Simulation summary

DFT (r2SCAN) run on Au₆In₂Si [R3̄m] finished: hull distance = 50 meV per atom, cohesive energy = 3.42 eV atom⁻¹, total DOS at the Fermi energy = 0.31 per eV per atom, bare electronic specific heat coefficient γ = 6.57 mJ/(mol K²), ρ_calc = 13.69 g/cc, formation energy with SOC = -0.089 eV atom⁻¹
DFT (r2SCAN) run on La₄PdPt₂ [C2/m] finished: hull distance = 59 meV per atom, cohesive energy = 5.40 eV atom⁻¹, total DOS at the Fermi energy = 0.62 per eV per atom, bare electronic specific heat coefficient γ = 10.29 mJ/(mol K²), ρ_calc = 8.30 g/cc, formation energy with SOC = -0.924 eV atom⁻¹
DFT (r2SCAN) run on Yb₂Ni₁₂As₇ [P6̄] finished: hull distance = 0.0 meV per atom, cohesive energy = 4.33 eV atom⁻¹, total DOS at the Fermi energy = 0.78 per eV per atom, bare electronic specific heat coefficient γ = 38.9 mJ/(mol K²), ρ_calc = 9.23 g/cc, formation energy with SOC = -0.529 eV atom⁻¹; vs lab value: Sommerfeld coefficient 74.8 mJ/(mol K²) (at low temperatures, by relaxation calorimetry, on a single crystal)
DFT (r2SCAN) run on Pd₆PtAl [P4/mmm] finished: hull distance = 33 meV per atom, cohesive energy = 4.56 eV atom⁻¹, total DOS at the Fermi energy = 1.16 per eV per atom, bare electronic specific heat coefficient γ = 21.92 mJ/(mol K²), ρ_calc = 12.11 g/cc, formation energy with SOC = -0.326 eV atom⁻¹
DFT (r2SCAN) run on V₆Cr₃Mn [P2₁/m] finished: hull distance = 23 meV per atom, cohesive energy = 4.19 eV atom⁻¹, total DOS at the Fermi energy = 0.74 per eV per atom, bare electronic specific heat coefficient γ = 17.5 mJ/(mol K²), ρ_calc = 6.75 g/cc
DFT (r2SCAN) run on SmCoSi₂ [Cmcm] finished: hull distance = 15 meV per atom, total DOS at the Fermi energy = 0.46 per eV per atom, bare electronic specific heat coefficient γ = 4.32 mJ/(mol K²), ρ_calc = 6.62 g/cc
DFT (r2SCAN) run on Y₃ScRh₈ [R3m] finished: hull distance = 19 meV per atom, cohesive energy = 5.75 eV atom⁻¹, total DOS at the Fermi energy = 0.50 per eV per atom, bare electronic specific heat coefficient γ = 14.2 mJ/(mol K²), ρ_calc = 9.11 g/cc
DFT (r2SCAN) run on CaRhIr [Imma] finished: hull distance = 3 meV per atom, cohesive energy = 5.38 eV atom⁻¹, total DOS at the Fermi energy = 0.83 per eV per atom, bare electronic specific heat coefficient γ = 5.91 mJ/(mol K²), ρ_calc = 10.49 g/cc, formation energy with SOC = -0.500 eV atom⁻¹
DFT (r2SCAN) run on Ru₅GaAl₄ [P4/mmm] finished: hull distance = 2 meV per atom, cohesive energy = 5.51 eV atom⁻¹, total DOS at the Fermi energy = 0.78 per eV per atom, bare electronic specific heat coefficient γ = 18.4 mJ/(mol K²), ρ_calc = 8.52 g/cc
DFT (r2SCAN) run on Mg₂Ni₁₂Si₇ [P6̄] finished: hull distance = 37 meV per atom, cohesive energy = 4.86 eV atom⁻¹, total DOS at the Fermi energy = 0.46 per eV per atom, bare electronic specific heat coefficient γ = 22.9 mJ/(mol K²), ρ_calc = 6.22 g/cc
r2SCAN+rVV10 run on Ca₂AcSnN [P4/mmm] finished: hull distance = 0.0 meV per atom, cohesive energy = 4.42 eV atom⁻¹, total DOS at the Fermi energy = 0.03 per eV per atom, bare electronic specific heat coefficient γ = 0.30 mJ/(mol K²), ρ_calc = 5.69 g/cc, formation energy with SOC = -1.121 eV atom⁻¹
DFT (r2SCAN) run on Ti₁₂PdAl₃ [P4/mmm] finished: hull distance = 52 meV per atom, cohesive energy = 4.70 eV atom⁻¹, total DOS at the Fermi energy = 0.99 per eV per atom, bare electronic specific heat coefficient γ = 37.3 mJ/(mol K²), ρ_calc = 4.79 g/cc
DFT (r2SCAN) run on Ag₂Zn₇Al₂ [C2/m] finished: hull distance = 68 meV per atom, cohesive energy = 2.07 eV atom⁻¹, total DOS at the Fermi energy = 0.23 per eV per atom, bare electronic specific heat coefficient γ = 5.8 mJ/(mol K²), ρ_calc = 6.97 g/cc
DFT (r2SCAN) run on V6W3Ru [P21/m] finished: hull distance = 20 meV per atom, cohesive energy = 6.00 eV atom⁻¹, total DOS at the Fermi energy = 0.60 per eV per atom, bare electronic specific heat coefficient γ = 14.1 mJ/(mol K²), ρ_calc = 11.4 g/cc, formation energy with SOC = -0.167 eV atom⁻¹
DFT (r2SCAN) run on Sc₂MgZnGa₂ [P6̄m2] finished: hull distance = 79 meV per atom, cohesive energy = 3.29 eV atom⁻¹, total DOS at the Fermi energy = 0.63 per eV per atom, bare electronic specific heat coefficient γ = 8.94 mJ/(mol K²), ρ_calc = 4.80 g/cc
r2SCAN+rVV10 run on Ag₃PtBr₂Cl₆ [C2/m] finished: hull distance = 25 meV per atom, cohesive energy = 2.80 eV atom⁻¹, total DOS at the Fermi energy = 0.57 per eV per atom, bare electronic specific heat coefficient γ = 16.1 mJ/(mol K²), ρ_calc = 5.24 g/cc, formation energy with SOC = -0.595 eV atom⁻¹
DFT (r2SCAN) run on VAu₈Al₂ [Cm] finished: hull distance = 73 meV per atom, cohesive energy = 3.72 eV atom⁻¹, total DOS at the Fermi energy = 0.34 per eV per atom, bare electronic specific heat coefficient γ = 8.9 mJ/(mol K²), ρ_calc = 14.59 g/cc, formation energy with SOC = -0.170 eV atom⁻¹
r2SCAN+rVV10 run on YbSc₂Bi [Cmcm] finished: hull distance = 0.0 meV per atom, cohesive energy = 3.91 eV atom⁻¹, total DOS at the Fermi energy = 0.64 per eV per atom, bare electronic specific heat coefficient γ = 6.04 mJ/(mol K²), ρ_calc = 7.27 g/cc, formation energy with SOC = -0.582 eV atom⁻¹
DFT (r2SCAN) run on Y₃Rh₇Cu₂ [R3̄m] finished: hull distance = 6 meV per atom, cohesive energy = 5.43 eV atom⁻¹, total DOS at the Fermi energy = 0.59 per eV per atom, bare electronic specific heat coefficient γ = 16.7 mJ/(mol K²), ρ_calc = 9.24 g/cc
DFT (r2SCAN) run on NiAu₃Zn [Cmcm] finished: hull distance = 39 meV per atom, cohesive energy = 3.36 eV atom⁻¹, total DOS at the Fermi energy = 0.43 per eV per atom, bare electronic specific heat coefficient γ = 5.00 mJ/(mol K²), ρ_calc = 15.57 g/cc, formation energy with SOC = -0.092 eV atom⁻¹
DFT (r2SCAN) run on Sc₃MgNi₂ [P4/mmm] finished: hull distance = 7 meV per atom, cohesive energy = 4.18 eV atom⁻¹, total DOS at the Fermi energy = 0.63 per eV per atom, bare electronic specific heat coefficient γ = 8.94 mJ/(mol K²), ρ_calc = 4.17 g/cc
DFT (r2SCAN) run on Ni₅Ir [P6̄2m] finished: hull distance = 27 meV per atom, cohesive energy = 5.04 eV atom⁻¹, total DOS at the Fermi energy = 1.16 per eV per atom, bare electronic specific heat coefficient γ = 16.44 mJ/(mol K²), ρ_calc = 11.93 g/cc, formation energy with SOC = 0.017 eV atom⁻¹
DFT (r2SCAN) run on BaSrB12 [Fm-3m] finished: hull distance = 4 meV per atom, cohesive energy = 6.09 eV atom⁻¹, total DOS at the Fermi energy = 0.009 per eV per atom, bare electronic specific heat coefficient γ = 0.3 mJ/(mol K²), ρ_calc = 3.89 g/cc
DFT (r2SCAN) run on ZrCrPt6 [P4/mmm] finished: hull distance = 9 meV per atom, cohesive energy = 6.12 eV atom⁻¹, total DOS at the Fermi energy = 0.90 per eV per atom, bare electronic specific heat coefficient γ = 16.88 mJ/(mol K²), ρ_calc = 17.48 g/cc, formation energy with SOC = -0.691 eV atom⁻¹
DFT (r2SCAN) run on LaZr₄N₆ [Cmcm] finished: hull distance = 0.0 meV per atom, cohesive energy = 6.91 eV atom⁻¹, total DOS at the Fermi energy = 0.11 per eV per atom, bare electronic specific heat coefficient γ = 2.9 mJ/(mol K²), ρ_calc = 6.69 g/cc
DFT (r2SCAN) run on TiMnGe [Pnma] finished: hull distance = 30 meV per atom, cohesive energy = 4.48 eV atom⁻¹, total DOS at the Fermi energy = 0.22 per eV per atom, bare electronic specific heat coefficient γ = 1.56 mJ/(mol K²), ρ_calc = 6.42 g/cc
DFT (r2SCAN) run on CeNiGa2 [Cmmm] finished: hull distance = 0.0 meV per atom, cohesive energy = 4.22 eV atom⁻¹, total DOS at the Fermi energy = 0.79 per eV per atom, bare electronic specific heat coefficient γ = 7.44 mJ/(mol K²), ρ_calc = 7.41 g/cc
DFT (r2SCAN) run on Ca₃Pd₂P₃ [Cmcm] finished: hull distance = 17 meV per atom, cohesive energy = 4.23 eV atom⁻¹, total DOS at the Fermi energy = 0.30 per eV per atom, bare electronic specific heat coefficient γ = 5.68 mJ/(mol K²), ρ_calc = 4.39 g/cc
DFT (r2SCAN) run on LaZrCu₁₀ [Pmmm] finished: hull distance = 44 meV per atom, cohesive energy = 4.14 eV atom⁻¹, total DOS at the Fermi energy = 0.68 per eV per atom, bare electronic specific heat coefficient γ = 19.2 mJ/(mol K²), ρ_calc = 8.23 g/cc
DFT (r2SCAN) run on NiAu14Sn [Amm2] finished: hull distance = 55 meV per atom, cohesive energy = 3.46 eV atom⁻¹, total DOS at the Fermi energy = 0.36 per eV per atom, bare electronic specific heat coefficient γ = 13.6 mJ/(mol K²), ρ_calc = 17.51 g/cc, formation energy with SOC = 0.025 eV atom⁻¹
DFT (r2SCAN) run on Ta₂Fe₃Ru [P6₃/mmc] finished: hull distance = 55 meV per atom, cohesive energy = 6.16 eV atom⁻¹, total DOS at the Fermi energy = 0.92 per eV per atom, bare electronic specific heat coefficient γ = 13.02 mJ/(mol K²), ρ_calc = 12.52 g/cc, formation energy with SOC = -0.136 eV atom⁻¹
r2SCAN+rVV10 run on La4Cu3Sb8 [P-4m2] finished: hull distance = 3 meV per atom, cohesive energy = 4.33 eV atom⁻¹, total DOS at the Fermi energy = 0.33 per eV per atom, bare electronic specific heat coefficient γ = 11.9 mJ/(mol K²), ρ_calc = 7.31 g/cc, formation energy with SOC = -0.885 eV atom⁻¹